We ran r2SCAN+rVV10 on C28H24O4S4 (P-1) and found that its mean atomic volume is 10.3 A^3/atom. When SrCaZn (P4/nmm) is calculated with AM05, the mean atomic volume is 33.9 A^3/atom. When Cu (#166) is calculated with r2SCAN+D3(BJ), the mean atomic volume is 11.2 A^3/atom. In the lab, Cu (Fm-3m) shows a volume of 11.81 Å³/atom (diffraction). When LaNa₃S₃ (#148) is calculated with GGA-PBEsol, the mean atomic volume is 25.2 A^3/atom. When IO₂F (#9) (biaxially strained by +3% in the (010) plane) is calculated with PET-OMat-S+D3(BJ) (machine-learned potential), the mean atomic volume is 16.9 A^3/atom. When Ag4Zn5 (I4/mmm) is calculated with r²SCAN, the mean atomic volume is 15.4 A^3/atom. We ran GGA-PBEsol on Ca₂ScAgTe₄ (#10) and found that its mean atomic volume is 28.2 A^3/atom. When Sn3MoO6 (P21/c) is calculated with r2SCAN+rVV10, the mean atomic volume is 15.1 A^3/atom. We ran r²SCAN on Ta₂CoRhSn₂ (#6) and found that its mean atomic volume is 18.4 A^3/atom. When L12 TiAl3 (Pm-3m) is calculated with GGA-PBEsol, the mean atomic volume is 15.4 A^3/atom. We ran r²SCAN on B2 RhAl (biaxially strained by +1.5% in the (001) plane) and found that its mean atomic volume is 13.5 A^3/atom. We ran r2SCAN+rVV10 on AgBr₇ (#2) and found that its mean atomic volume is 30.7 A^3/atom. When Hg₆Cd₃₀O₃₅Cl (#6) (spin polarization neglected) is calculated with r²SCAN, the mean atomic volume is 13.5 A^3/atom. We ran r²SCAN on Ce₂Ni₂In (#127) and found that its mean atomic volume is 20.3 A^3/atom. When U2H2BrCl3 (P3m1) is calculated with r2SCAN+rVV10, the mean atomic volume is 22.0 A^3/atom. When Ba₂ScO₃Cl (#129) is calculated with r2SCAN+rVV10, the mean atomic volume is 18.5 A^3/atom. We ran r2SCAN+rVV10 on Ba₂SrSb₂ (#14) and found that its mean atomic volume is 43.6 A^3/atom. We ran r²SCAN on TaRu2CrN4 (R3m) and found that its mean atomic volume is 10.1 A^3/atom. We ran GGA-PBEsol on MnCo (Pm-3m) (+3% uniaxial strain along [001]) and found that its mean atomic volume is 11.2 A^3/atom. We ran r²SCAN on ThSi2-type YSi₂ (+3% [100] uniaxial strain) and found that its mean atomic volume is 19.3 A^3/atom. When unstrained YSi2 (P6/mmm) is measured, the volume is 17.53 Å³/atom (diffraction). When SrMn₂Al₉ (#191) is calculated with BEEF-vdW, the mean atomic volume is 18.3 A^3/atom. When In₃AlAsP₃ (#25) is calculated with PET-OMAD-S (machine-learned potential), the mean atomic volume is 24.7 A^3/atom. When Sn₄As₃Se (#65) is calculated with r2SCAN+rVV10, the mean atomic volume is 24.1 A^3/atom. We ran r²SCAN on fcc Rh and found that its mean atomic volume is 13.8 A^3/atom. Experiment gives Rh (Fm-3m) a volume of 13.75 Å³/atom (diffraction). When La₂PtNiZn₄ (#38) is calculated with HSE, the mean atomic volume is 19.7 A^3/atom. We ran r²SCAN on Ni₆AlSn (#123) and found that its mean atomic volume is 11.8 A^3/atom. We ran mBEEF on SrZnPF (#129) and found that its mean atomic volume is 18.6 A^3/atom. Experiment gives SrZnPF (P4/nmm) a volume of 18.31 Å³/atom (diffraction). When Ag2CrO2 (P-3m1) is calculated with r2SCAN+U, the mean atomic volume is 13.1 A^3/atom. We ran r2SCAN+U on PbNiPuO₆ (#163) and found that its mean atomic volume is 12.6 A^3/atom. When Ti2W3 (R-3m) is calculated with DFT-LDA, the mean atomic volume is 15.3 A^3/atom. We ran PET-OMat-S+D3(BJ) (machine-learned potential) on Sn₂PtS₃Se₃ (#156) (-2.4% [0001] uniaxial strain) and found that its mean atomic volume is 21.6 A^3/atom. We ran GGA-PBEsol on MgGa₂Ge₂ (#139) and found that its mean atomic volume is 20.1 A^3/atom.